Simulation summary

Q: What does r²SCAN give for BaCa2SbN in P63/mmc?
A: The modulus of rigidity (G) is 36 GPa and the elastic modulus (E) is 87 GPa.

Task: estimate the r²SCAN result for Co7Ga in Fm-3m.
Answer: modulus of rigidity (G) 64 GPa and elastic modulus (E) 174 GPa

Task: estimate the r²SCAN result for Bi(BF$_4$)$_3$ in P6$_3$/m.
Answer: modulus of rigidity (G) 13.7 GPa, elastic modulus (E) 35.3 GPa, Poisson's ratio σ 0.28, calculated density 3.91 g/cm^3, bulk modulus −V(∂P/∂V) 23.8 GPa and universal anisotropy factor A$_U$ 1.9

Q: What does r²SCAN give for molybdenum tetraphosphide in C2/c?
A: The modulus of rigidity (G) is 105 GPa and the elastic modulus (E) is 253 GPa.

Q: What does r²SCAN give for LiRa$_3$Zr$_5$Ta$_3$O$_{21}$ in Cmc2$_1$?
A: The modulus of rigidity (G) is 71 GPa and the elastic modulus (E) is 184 GPa.

Task: estimate the r²SCAN result for BaSb$_3$ in C2/m.
Answer: modulus of rigidity (G) 19 GPa and elastic modulus (E) 46 GPa

Task: estimate the r2SCAN+U result for BaYCrO$_4$ in Pnma.
Answer: modulus of rigidity (G) 79.1 GPa, elastic modulus (E) 200 GPa, Poisson's ratio σ 0.27, calculated density 6.01 g/cm^3, bulk modulus −V(∂P/∂V) 143 GPa and universal anisotropy factor A$_U$ 0.14

Q: What does r²SCAN give for Bi$_7$Ta$_3$O$_{18}$ in C2/m?
A: The modulus of rigidity (G) is 53.0 GPa, the elastic modulus (E) is 132 GPa, the Poisson's ratio σ is 0.24, the calculated density is 9.33 g/cm^3, the bulk modulus −V(∂P/∂V) is 70.4 GPa and the universal anisotropy factor A$_U$ is 1.6.
In the lab, Bi7Ta3O18 (phase not stated) shows a density of 9.395 g/cm³ (from XRD lattice parameters).

Q: What does r²SCAN give for Sc4PdPtCu2 in R-3m?
A: The modulus of rigidity (G) is 41.0 GPa, the elastic modulus (E) is 110 GPa, the Poisson's ratio σ is 0.34, the calculated density is 7.27 g/cm^3, the bulk modulus −V(∂P/∂V) is 116 GPa and the universal anisotropy factor A$_U$ is 0.16.

Task: estimate the r²SCAN result for Nb$_3$V$_4$Sn$_2$ in P$\bar{3}$m1.
Answer: modulus of rigidity (G) 72.6 GPa, elastic modulus (E) 187 GPa, Poisson's ratio σ 0.28, calculated density 7.87 g/cm^3, bulk modulus −V(∂P/∂V) 144 GPa and universal anisotropy factor A$_U$ 0.56

Task: estimate the r²SCAN result for La$_3$Co$_2$Ga$_4$ in C2/m.
Answer: modulus of rigidity (G) 31.6 GPa, elastic modulus (E) 81.1 GPa, Poisson's ratio σ 0.28, calculated density 6.91 g/cm^3, bulk modulus −V(∂P/∂V) 60.3 GPa and universal anisotropy factor A$_U$ 0.95

Task: estimate the r2SCAN+rVV10 result for C$_8$H$_{24}$Br$_3$N$_4$O$_4$Pd in C2.
Answer: modulus of rigidity (G) 9.7 GPa, elastic modulus (E) 25.2 GPa, Poisson's ratio σ 0.30, calculated density 2.37 g/cm^3, bulk modulus −V(∂P/∂V) 20.4 GPa and universal anisotropy factor A$_U$ 1.2

Q: What does r2SCAN+rVV10 give for white P in P-1?
A: The modulus of rigidity (G) is 5 GPa and the elastic modulus (E) is 12 GPa.
Experimentally, P (plastic crystal phase) has a shear modulus of 1.8 GPa. Experimentally, P (white, I-43m) has a Young's modulus of 4.61 GPa.

Q: What does r2SCAN+rVV10 give for CsCl-type RbBr in Pm-3m?
A: The modulus of rigidity (G) is 12.0 GPa, the elastic modulus (E) is 29.9 GPa, the Poisson's ratio σ is 0.25, the calculated density is 4.06 g/cm^3, the bulk modulus −V(∂P/∂V) is 19.7 GPa and the universal anisotropy factor A$_U$ is 0.24.
Experimentally, RbBr (Pm-3m) has a bulk modulus of 16.3 GPa (extrapolated to zero pressure, where this structure is unstable, at 300 K, by x-ray diffraction under compression, on a polycrystal). Experimentally, RbBr (Fm-3m) has a Poisson's ratio of 0.267 (298.15 K) and a density of 3.36 g/cm³. Experimentally, RbBr (NaCl structure, Fm-3m) has a shear modulus of 6.46 GPa (polycrystal, 298 K, Voigt-Reuss-Hill average of single-crystal constants, from single-crystal elastic constants) and a Young's modulus of 16.71 GPa (polycrystal, 298 K, Voigt-Reuss-Hill average of single-crystal constants, from single-crystal elastic constants).

Q: What does r2SCAN+U give for Co$_2$P$_5$O$_{16}$ in P2/c?
A: The modulus of rigidity (G) is 41.2 GPa, the elastic modulus (E) is 97.3 GPa, the Poisson's ratio σ is 0.18, the calculated density is 3.02 g/cm^3, the bulk modulus −V(∂P/∂V) is 50.7 GPa and the universal anisotropy factor A$_U$ is 1.1.

Q: What does r²SCAN give for Ti$_{10}$FeSb$_5$ in I422?
A: The modulus of rigidity (G) is 66 GPa and the elastic modulus (E) is 168 GPa.

Q: What does r²SCAN give for Pt$_8$Sb in P$\bar{3}$m1?
A: The modulus of rigidity (G) is 43 GPa and the elastic modulus (E) is 120 GPa.

Q: What does r²SCAN give for 6H-Ba3HoRu2O9?
A: The modulus of rigidity (G) is 58.4 GPa, the elastic modulus (E) is 153 GPa, the Poisson's ratio σ is 0.31, the calculated density is 7.04 g/cm^3, the bulk modulus −V(∂P/∂V) is 133 GPa and the universal anisotropy factor A$_U$ is 0.20.

Q: What does r²SCAN give for RbHf$_5$Te$_8$ in C2/m?
A: The modulus of rigidity (G) is 25 GPa and the elastic modulus (E) is 61 GPa.

Task: estimate the r²SCAN result for CrB-type molybdenum monoboride.
Answer: modulus of rigidity (G) 207 GPa, elastic modulus (E) 512 GPa, Poisson's ratio σ 0.24, calculated density 8.61 g/cm^3, bulk modulus −V(∂P/∂V) 324 GPa and universal anisotropy factor A$_U$ 0.10
As measured, it has a density of 8.4 g/cm³ (β). As measured, MoB (I41/amd) has a bulk modulus of 311 GPa (powder, angle-dispersive X-ray diffraction in a diamond anvil cell). As measured, MoB (α, I41/amd) has a Young's modulus of 345 GPa (298 K).

Q: What does r²SCAN give for CaScIrO$_6$ in P$\bar{3}$1c?
A: The modulus of rigidity (G) is 47.2 GPa, the elastic modulus (E) is 123 GPa, the Poisson's ratio σ is 0.30, the calculated density is 5.28 g/cm^3, the bulk modulus −V(∂P/∂V) is 90.9 GPa and the universal anisotropy factor A$_U$ is 0.84.

Q: What does r²SCAN give for Rh$_2$AgZn$_9$ in P4/mmm?
A: The modulus of rigidity (G) is 47.0 GPa, the elastic modulus (E) is 126 GPa, the Poisson's ratio σ is 0.34, the calculated density is 8.99 g/cm^3, the bulk modulus −V(∂P/∂V) is 130 GPa and the universal anisotropy factor A$_U$ is 1.7.

Task: estimate the r²SCAN result for Co$_2$Pt in I4$_1$/amd.
Answer: modulus of rigidity (G) 95.0 GPa, elastic modulus (E) 250 GPa, Poisson's ratio σ 0.31, calculated density 13.8 g/cm^3, bulk modulus −V(∂P/∂V) 223 GPa and universal anisotropy factor A$_U$ 1.1

Task: estimate the r²SCAN result for CuAlGeS$_4$ in I$\bar{4}$.
Answer: modulus of rigidity (G) 30 GPa and elastic modulus (E) 76 GPa